Simulation summary

| crystal | symmetry | case | method | remark | result | experiment |
|---|---|---|---|---|---|---|
| Cs3FeBr5 | I4/mcm | - | r2SCAN+U+rVV10 shifted to the HSE06 gap | - | direct absorption edge (α = 1 μm⁻¹) 3.85 eV; calculated absorption onset relative to the band gap 0.35 eV; direct absorption edge (α = 10 μm⁻¹) 5.35 eV; coefficient of direct absorption for 589 nm light 0.00 per μm; ideal solar cell efficiency η (thickness L = 0.5 μm, direct absorption) 0.2 % | - |
| Pr2MoB2O9 | P-1 | oxygen vacancy, 2i site, fractional coordinates 0.36, 0.06, 0.38, growth regime where this defect forms most readily | r2SCAN with HSE06 band edges | further charges may be stable | formation energy with the Fermi level at midgap 1.80 eV | - |
| AlNbO4 (aluminum orthoniobate) | P2/c | - | PET-OMAD-S (machine-learned potential) | - | atomic volume 10.0 Å³/atom | - |
| Ba3MnMo2O9 | C2 | - | r2SCAN+U | - | paramagnetic Curie temperature θ_p -52 K | - |
| orthorhombic Ru2Ge3 | - | arsenic at the germanium position, on the 8d position, fractional coordinates 0.07, 0.22, 0.96 | HSE06 | - | (+1/0) thermodynamic transition level above the valence band edge 0.87 eV; (+1/0) thermodynamic transition level below the conduction band edge 0.00 eV | - |
| L12 Ni3Si (100)/monoclinic Y2SiO5 (20-1) | - | - | r2SCAN+rVV10 with HSE06 band edges | this method failed a lab check: a barrier's change between two metals on one substrate | n-type Schottky barrier 2.74 eV; p-type Schottky barrier 3.82 eV | - |
| AgCuZnSiSe4 | I-4 | - | r²SCAN | - | unit-cell edge length a 5.589 Å; unit cell dimension c 11.58 Å; volumetric mass density 5.334 g cm⁻³; ⟨d_NN⟩ 2.381 Å | - |
| Ga4GeSb2Te | I-4 | - | G0W0@r2SCAN (with r2SCAN's spin-orbit coupling added) | - | calculated E_g^dir (G0W0+SOC) 0.80 eV; calculated G₀W₀+SOC gap difference E_g(direct) − E_g(fundamental) 0.00 eV | - |
| Ni3Ir | Pm-3m | - | r²SCAN | - | net magnetic moment μ 0.83 μB per atom | - |
| laurionite-type lead hydroxide iodide | - | holes | r2SCAN+SOC | - | thermoelectric power at 600 K and a carrier density of 1e+18 cm⁻³ 725 μV/K; thermoelectric power at 600 K and a carrier density of 1e+19 cm⁻³ 527 μV/K; thermoelectric power at 600 K and a carrier density of 1e+20 cm⁻³ 332 μV/K; thermoelectric power at 600 K and a carrier density of 1e+21 cm⁻³ 160 μV/K | - |
| P4S6 (tetraphosphorus hexasulfide) | P21/c | - | r2SCAN+rVV10 | - | NN P–S separation 1.93 Å | - |
| VMnFeAl | F-43m | - | r²SCAN | - | net magnetic moment μ 1.02 μB per atom | saturation moment per atom = 0.21 μB (quaternary Heusler with Fe/Mn disorder, 3 K, isothermal magnetization) |
| Cu (111) bonded to VC (001) | - | - | r2SCAN+rVV10 | - | W_sep 2.45 J m-2; metal–substrate work of adhesion W_a (not exceeding 2σ_metal) 2.45 J m-2; contact angle 71.2 °; metal–substrate distance 1.99 Å | - |
| Sc2ZrNiIr2Al3 | Amm2 | - | r²SCAN | - | scandium 3d occupation number per atom 1.8; DOS-weighted average of E − E_F over occupied Sc 3d states -2.45 eV; zirconium 4d occupation number per atom 3.0; DOS-weighted average of E − E_F over occupied Zr 4d states -2.79 eV; nickel 3d occupation number per atom 8.9; DOS-weighted average of E − E_F over occupied Ni 3d states -2.25 eV | - |
| hexagonal GaS (0001)/orthorhombic BaCl2 (001) interface | - | - | r2SCAN+rVV10 | - | W_sep 0.239 J m-2; shortest film–substrate distance 3.32 Å; interface dipole -0.201 eV | - |
| Ba3Mo2O7 | I4/mmm | - | r2SCAN0 | - | maximum local moment m_max 1.01 μB; saturation magnetic polarisation J_s 0.00 T | - |
| As2S1.5Se1.5 | P21/c | random alloy | r2SCAN+rVV10 | - | atomic volume 24.9 Å³/atom | - |
| MgCdZn2TeS3 | Cm | - | r²SCAN | - | formation energy -0.95 eV atom⁻¹ | - |
| C4H4Li2O6 (dilithium tartrate) | P21/c | - | r2SCAN+rVV10 | - | ΔE(VB1–VB2) 0.00 eV | - |
| Na2Ga2O2SSe | Pm | (001) biaxial strain, ε = +2% | GGA-PBEsol | without LO-TO splitting | highest-frequency Γ mode without LO–TO splitting 672 cm-1 | - |
| YAuGe | P63mc | - | GGA-PBE | - | formation energy -0.85 eV atom⁻¹ | - |
| CoTaTe2 | P21/c | - | r2SCAN+rVV10 | - | area-normalized exfoliation energy 23.4 meV Å⁻²; E_exf per atom 72 meV/atom; Φ_monolayer 4.55 eV; vertical distance between the top and bottom atoms of a layer 4.62 Å; bulk layer spacing d 7.47 Å | - |
| Mg2Sn2As3P | C2 | - | HSE06+SOC | - | intrinsic thermopower at 900 K with a scattering rate proportional to the density of states -814 μV/K | - |
| HgSiSb2 | I-42d | - | r²SCAN | - | formation energy 0.11 eV atom⁻¹ | - |